First-principles data

At the r2SCAN+rVV10 level, K2 Np1 Se4 Sr1 [P2/m, no. 10] shows a principal component of the electric field gradient at the strontium site of 2.75 ×10²¹ V/m², a quadrupole asymmetry parameter for strontium of 0.69, a size of the Sr NMR quadrupolar coupling C$_{Q}$ of 20.3 MHz and a highest-frequency Sr NQR line of 3.25 MHz.
Experiment gives unstrained SiO2 (rutile (stishovite), P42/mnm) a highest zone-centre phonon of 967 cm⁻¹ (Raman scattering). According to PET-OMAD-S (machine-learned potential), SiO$_{2}$ (silicon dioxide) [P6$_{3}$22, no. 182] (+1.6% uniaxial strain along [0001]) (remark: without LO-TO splitting) has a highest optical phonon frequency at Γ of 1208 1/cm.
According to r2SCAN+rVV10, Br5 K1 Pb2 [I4/mcm, no. 140] (remark: without LO-TO splitting) has a highest optical phonon frequency at Γ of 148 1/cm.
According to DFT (PBEsol), the (110) facet of Y1 Zn1 Zr2 [P4mm, no. 99] (9.3 Å film) has a specific surface energy of 1.4 J/m^2.
At the r2SCAN meta-GGA level, Al6 Y1 Zr2 [P6/mmm, no. 191] shows an avg. Bader charge (Y) of 1.33 e, an avg. Bader charge (Zr) of 1.12 e and an avg. Bader charge (Al) of -0.59 e.
According to r2SCAN meta-GGA, Ga1 N2 Ti4 [Cmcm, no. 63] has an ε′(633 nm) of 1.3 and an imaginary part of the dielectric constant at a wavelength of 633 nm of 17.
According to r2SCAN meta-GGA, As2 Sn2 Sr1 [R$\bar{3}$m, no. 166] has a bulk modulus of 44 GPa.
According to r2SCAN meta-GGA, Sr3Pt7Ga2 [R-3m] has a hyperbolic spectral bandwidth Δ(ħω) of 0.00 eV and a mean ε2 over 800–2500 nm (interband only, no Drude term) of 44.
At the DFT (PBEsol) level, the (210) facet of Be1 Cd1 S2 [Pna2$_{1}$, no. 33] shows a specific surface energy of 0.5 J/m^2.
According to r2SCAN+rVV10, Fd-3m Ge(100) on P-4m2 InGaSb2(001) [zincblende (100)] has a minimum atom–atom distance between film and substrate of 2.43 Å.
At the r2SCAN meta-GGA level, HoAsS [Pnma] shows a volumetric mass density of 7.38 g/cc.
At the r2SCAN with HSE06 band edges level, an interstitial H atom ($\mathrm{H_{i}}$) in Cu1 Se2 Y1 [C2/m, no. 12] shows an E$_{ZPL}$ (hole capture, initial charge 0) of 1.04 eV and a relaxation energy for hole capture in charge state 0 of 0.84 eV.
At the r2SCAN meta-GGA level, In on the Mo site (InMo) in MoP$_{2}$ (molybdenum diphosphide) [Cmc2$_{1}$, no. 36] (1 in 12) shows an electronic DOS in a window of about ±0.4 eV centered on the Fermi energy of 0.228 states/eV per atom.
According to r2SCAN+rVV10, H1 Pa1 Se1 Te1 [R3m, no. 160] has a m$_{e}$* (∥ ab) of 4.0 m₀.
According to r2SCAN meta-GGA, Mn2 Rh1 V1 [P4/mmm, no. 123] has a reflectance at a wavelength of 450 nm of 53 %, a reflectance at a wavelength of 550 nm of 50 %, a reflectance at a wavelength of 633 nm of 49 % and a reflectance at a wavelength of 650 nm of 50 %.
At the r2SCAN+rVV10 level, As1 Fe1 Sn1 [P4/nmm, no. 129] shows a volumetric mass density of 7.07 g/cc, an energy relative to the most stable decomposition products of 43 meV atom⁻¹, an atomization energy per atom of 3.86 eV per atom and a Fermi-level density of states of 0.44 per eV per atom.